CdMn4S5 [I4/m]; r2SCAN; highest magnetic moment on any atom: 4.32 μ_B; spontaneous magnetization: 0.00 T; energy advantage of parallel spin alignment over the best alternative arrangement: -87 meV per magnetic atom
Sm2Te3 [Pnma]; r2SCAN+rVV10; E_form: -1.72 eV atom⁻¹
tetragonal Ir3Y5 [P4/ncc, No. 130]; r2SCAN; D(EF) with spin-orbit interaction: 0.60 per eV per atom; SOC-corrected cohesive energy: 5.76 eV atom⁻¹
tetragonal UAsTe [P4/nmm, No. 129]; r2SCAN+rVV10; spontaneous magnetization: 0.38 T; spin polarization at the Fermi level: 81 % [measured: UAsTe (I4/mmm): saturation moment per atom = 0.43 μB (magnetization)]